Simulation summary

Calculations on EuNiGe in P21/c with r2SCAN yield a V_zz at the Eu nucleus of -3.34 ×10²¹ V/m², a η_Q(Eu) of 0.16, a magnitude of e²qQ/h at the Eu site of 73.0 MHz, a highest zero-field quadrupole resonance frequency of the Eu nuclei of 21.8 MHz, a V_zz at the Ni nucleus of 2.59 ×10²¹ V/m² and a η_Q(Ni) of 0.95.

Calculations on NaZr2(PO4)3 in R-3c with HSE06 yield a calculated band gap of 6.20 eV.

Calculations on Ni2In3Sn in Fmm2 with r²SCAN+rVV10 yield a calculated band gap of 0.00 eV.

With r²SCAN+rVV10, we obtain for C17H13NO4 in P21 an energy above the convex hull of 190 meV atom⁻¹, an atomization energy per atom of 5.31 eV per atom and a volumetric mass density of 1.49 g/cm³.

With an estimate of Ce³⁺'s light (r²SCAN+U ΔSCF and a learned potential's force constants), we obtain for SrLuMgGa2S6F in P312 a Ce(III) luminescence Stokes shift (est.) of 0.27 eV and a predicted full width at half maximum of each of the two Ce³⁺ emission sub-bands at 300 K of 207 meV.

Calculations on CsKGeSeS2 in C2/m with r²SCAN+rVV10 yield an electron density-of-states effective mass of 1.2 m_0, a conduction band effective density of states N_c at 300 K of 3.2e+19 cm⁻³, an energy difference between the first and second conduction bands of 0.69 eV, a valence-band hole effective mass of 2.3 m_0, a valence-band density-of-states effective mass of 2.6 m_0 and an effective valence band density of states (300 K) of 1e+20 cm⁻³.

Calculations on Ti4Mn3Fe in I4/mmm (I4/mmm order with 50% unlike pairs) with r2SCAN yield an electronic DOS in a window of about ±0.4 eV centered on the Fermi energy of 1.082 states/eV per atom and an energy difference ΔE with respect to the P4/mmm ordered configuration of 0.106 meV atom⁻¹.

With r²SCAN+rVV10, we obtain for non-crystalline Ge50Te23S27 (remark: a learned potential made the glass) a c_v (harmonic, 500 K) of 0.328 J/g·K and a c_v (harmonic, 600 K) of 0.330 J/g·K.

Calculations on Y4Au3Si in Pmm2 with r2SCAN yield an optical absorption per unit volume of a small spherical particle in water between 400 and 700 nm of 26 μm²/μm³ and an optical absorption per unit volume of a small spherical particle in water between 700 and 1350 nm of 6.0 μm²/μm³.

Calculations on a (100)-oriented surface of cubic perovskite KMnF3 in Pm-3m (top layer MnF2, then KF, from the bulk band edges) with r²SCAN+U yield a surface electron affinity of 1.00 eV.

With PBEsol, we obtain for Be2PbS3 in P-3m1 an electronic DOS in a window of about ±0.2 eV centered on the Fermi energy of 0.125 states/eV per atom, a Hill-averaged shear modulus G_H of 39.65 GPa, a Young's modulus E in the Hill approximation of 103.7 GPa, a stiffness matrix element C11 of 131.1 GPa, a stiffness matrix element C12 of 67.32 GPa and a stiffness matrix element C13 of 55.28 GPa.

Calculations on Nb2V4W5 in P-1 with r2SCAN yield a Fermi-level density of states of 0.87 per eV per atom.

With AMSET without the carriers' screening of phonons (r²SCAN's bands fitted to HSE06's, without spin-orbit coupling), we obtain for chalcopyrite ZnSiAs2 in I-42d (temperature: 600, bands: hse06, carriers: holes, doping: 19) a p-type carrier mobility at 600 K computed with AMSET of 117 cm²/(V s), a hole drift mobility along the second-best axis at T = 600 K from AMSET of 111 cm²/(V s), a Fröhlich scattering fraction for holes in the impurity-free crystal at 600 K of 86 %, a hole POP scattering rate at 600 K (undoped crystal) of 31.5 per ps, a hole mobility at p = 10¹⁹ cm⁻³ and 600 K (AMSET) of 71 cm²/(V s) and a hole conductivity σ_p from AMSET (10¹⁹ holes/cm³, 600 K) of 113 S/cm.

Calculations on AgMn(PO4)2 in C2/m with r²SCAN+U yield a calculated band gap of 0.44 eV.

With r2SCAN, we obtain for Cs3PtH5 in P4/mbm an average electron effective mass of 0.86 m_0.

Calculations on CaRhAg in Imma with r2SCAN yield an enthalpy of formation of -0.31 eV per atom.

Calculations on Sc2Rh4GaSn in R-3m with r2SCAN yield an optical absorption per unit volume of a small spherical particle in water between 400 and 700 nm of 13 μm²/μm³ and an optical absorption per unit volume of a small spherical particle in water between 700 and 1350 nm of 4.7 μm²/μm³.

With r2SCAN, we obtain for Ba2SrWO6 in C2/m a cell volume per atom of 15.8 Å3/atom.

Calculations on C2H8Cl3CuN in C2/c with r²SCAN+rVV10 yield a shortest N–H bond length of 1.03 Å, a shortest H–C bond length of 1.09 Å and a shortest Cu–Cl bond length of 2.26 Å.

With SOGGA11, we obtain for PbSn5Se6 in C2/m a calculated band gap of 0.00 eV.

With r2SCAN, we obtain for LiY3S4 in Pm-3m a wavelength at the reflectance minimum of 470 nm and a reflectivity at the dip wavelength of 4 %.

With HSE06, we obtain for Ag substituting for Cd in chalcopyrite CdGeAs2 in I-42d (1 in 10) a ΔE_sub of 1.28 eV.

With r²SCAN+rVV10, we obtain for non-crystalline Al0.49Si0.32Hf0.19O1.276N0.319 (remark: a learned potential made the glass) an average BEC of Al of 2.84 e, an average BEC of Hf of 4.39 e, an average BEC of N of -2.35 e, an average BEC of O of -1.99 e and an average BEC of Si of 3.26 e.

With r²SCAN+rVV10, we obtain for Rb2MgBr4 in I4/mmm a stiffness matrix element C11 of 40.7 GPa, a stiffness matrix element C12 of 9.5 GPa, a stiffness matrix element C13 of 12.4 GPa, a stiffness matrix element C33 of 41.7 GPa, a stiffness matrix element C44 of 4.6 GPa and a stiffness matrix element C66 of 12.7 GPa.